Calculated properties

Cs2NpCl4F2 (I4/mmm) by r2SCAN+U → Np spin moment magnitude (with SOC) 2.39 μB, net spin magnetic moment including spin–orbit interaction 2.88 μB per formula unit
BeCd3TeS3 (Amm2), on the lattice of BeHg3TeS3 by r2SCAN → photon energy at which the absorption coefficient reaches 10 μm⁻¹ 3.155 eV, reflectance (589 nm) 20.72 %, refractive index at 589 nm 2.663, imaginary refractive index (589 nm) 0.133, refractive index at 193 nm 2.072, imaginary refractive index (193 nm) 1.829
C13H14CdCl2N2 (P2/c) by r2SCAN+rVV10 → computed rate of change of the minimum vertical gap with the natural logarithm of volume 2.35 eV, bulk modulus (K) 16.9 GPa
Ba2ZnSb2 (Ibam), Zn on Ba's site by r2SCAN+rVV10 with HSE06 band edges → (2−/0) CTL above the VBM 0.39 eV, (2−/0) CTL below the CBM 0.41 eV
Cu2SiS3 (Cmc2_1) by HISS → computed band-gap energy 2.77 eV [measured: Cu2SiS3 (Cc): band gap 2.56 eV (powder)]
Ir2Pt (Immm) by r2SCAN → average interband ε₂ between 800 and 2500 nm 78
film of Ir (111) on Sr-ended orthorhombic perovskite-type SrHfO3 (101) by r2SCAN+rVV10 with HSE06 band edges → Schottky barrier to the conduction band 3.34 eV
LiDyP4O12 (C2/c) by r2SCAN → G 38.7 GPa, elastic modulus 96.0 GPa, ν 0.24, density ρ 3.66 g/cm3, bulk modulus (K) 60.0 GPa, elastic anisotropy (universal index) 0.59 [measured: density 3.642 g/cm³ (single crystal, 298 K, single-crystal X-ray diffraction)]
W3ZnCd2Al6 (Fmmm) by LDA → density of electronic states g(E) within roughly 0.4 eV on either side of the Fermi level 0.181 states/eV per atom
1T-SiTe2 (P-3m1), substitutional copper on the silicon site (Cu_Si), 1 in 9 by rMS-RPBEl (remark: doubtful: it includes the strain energy of another functional's geometry) → substitution energy E_sub 0.06 eV
GdZr7O15F (P1) by r2SCAN → G 81 GPa, elastic modulus 210 GPa
beta-Ga2O3, carbon-germanium pair (C_O–Ge_Ga) by r2SCAN → metastable (3+/4+) CTL above the VBM 0.57 eV, metastable (2+/3+) CTL above the VBM 1.14 eV, metastable (1+/2+) CTL above the VBM 0.53 eV